First-principles data

PdIr2Si2 (P-3m1) by PBEsol => average volume per atom 14.3 A^3/atom
NiAl3O6 (P1) by r²SCAN+U => average volume per atom 8.7 A^3/atom
CaGdNi2P2 (P63/mmc) by r²SCAN => average volume per atom 17.5 A^3/atom
VMnCoIr (Pmmm) by r²SCAN => average volume per atom 13.1 A^3/atom
VPt6Pd (P4/mmm) by MACE-MPA-0 (machine-learned potential) => average volume per atom 15.3 A^3/atom
BaSnGe (P3m1) by r²SCAN => average volume per atom 32.0 A^3/atom
Sc4BN5 (C2) by r²SCAN => average volume per atom 10.8 A^3/atom
MgGeBi2 (P3m1) by r²SCAN+rVV10 => average volume per atom 29.6 A^3/atom
sodium tetratellurite (P-1) by r²SCAN => average volume per atom 15.6 A^3/atom [observed: Na2Te4O9 (Pccn): volume = 15.48 Å³/atom (298 K, diffraction)]
TmPtScO5 (P3m1) by r²SCAN => average volume per atom 11.8 A^3/atom
NaSr2Co8Al6Ge2 (P4/mmm) by r²SCAN => average volume per atom 16.6 A^3/atom
LaYCo2Ru2 (Imm2) by PBEsol => average volume per atom 16.5 A^3/atom